First-principles data

* Zn2Ga2O5 in R3m: DFT-r2SCAN √⟨u²⟩ per Cartesian component for Zn at 0 K 0.041 Å, √⟨u²⟩ per Cartesian component for Ga at 0 K 0.038 Å, √⟨u²⟩ per Cartesian component for O at 0 K 0.053 Å
* GaPtTi in P63/mmc: DFT-r2SCAN formation energy -0.89 eV/atom
* MoSi2Ti3 in Cmmm: DFT-r2SCAN minimum optical phonon frequency ω_min at the Γ point (imaginary modes negative) 170.8 cm^-1
* AgMg2InS4 in Pmn21: DFT-HSE06 net magnetization 0.00 Bohr magnetons per atom
* InSe(0001) [P63/mmc] covered by orthorhombic YF3(101): r2SCAN+rVV10 with HSE06 band edges VBM of YF3 relative to InSe -4.78 eV, CBM of YF3 relative to InSe 4.41 eV
* InLa3Pt8 in R3m: DFT-r2SCAN unscreened free-electron (Drude) plasma energy 2.94 eV, smallest principal Drude plasma energy ħω_p 2.76 eV, ħω of the lowest plasmon 12.25 eV, solar-weighted absorptance of an optically thick sample 44 %, T_vis of a 10 nm film 18 %, width of the energy range where the principal components of Re ε differ in sign 0.00 eV
* CuGa3K2Se6 in C2/c: DFT-r2SCAN atomic volume 26.3 Å3/atom [experimental value: volume 26.18 Å³/atom (293 K, diffraction)]
* Zr2Ni2InBi in I-42d, holes: r2SCAN + SOC (remark: The undoped crystal's own electrons and holes change the coefficient by 10 μV/K or more up to 10¹⁹ per cm³ at 600 K and up to 10²⁰ at 900 K, and the second set's often at heavier doping and lower temperature too. Those values, of which some even have their sign reversed, hang on the gap, and on giving electrons and holes the same relaxation time. HSE06 gives these bands a gap of 0.50 eV) Seebeck coefficient S at T = 600 K and doping concentration 1e+18 cm⁻³ -2 μV K⁻¹, Seebeck coefficient S at T = 600 K and doping concentration 1e+19 cm⁻³ 468 μV K⁻¹, Seebeck coefficient S at T = 600 K and doping concentration 1e+20 cm⁻³ 328 μV K⁻¹, Seebeck coefficient S at T = 600 K and doping concentration 1e+21 cm⁻³ 143 μV K⁻¹
* Zr2NiGeSi in C2/m: DFT-r2SCAN elastic tensor component C11 267 GPa, elastic tensor component C12 119 GPa, elastic tensor component C13 79.7 GPa, elastic tensor component C22 238 GPa, elastic tensor component C23 121 GPa, elastic tensor component C33 271 GPa
* hexagonal La(0001) contact on trigonal SrZn2P2(0001): r2SCAN+rVV10 with HSE06 band edges (remark: this method failed a lab check: a barrier's change between two metals on one substrate) Schottky barrier Φ_n 0.414 eV, Schottky barrier Φ_p 1.03 eV
* C6H20Cl2N4O4S in C2/c: DFT-HSE06 computed min. direct gap 5.78 eV, computed band gap including spin-orbit coupling 5.75 eV
* Ge7InZr4 in I-4m2: DFT-r2SCAN ρλ figure of merit along the worst transport axis 75.4 ×10⁻¹⁶ Ω m²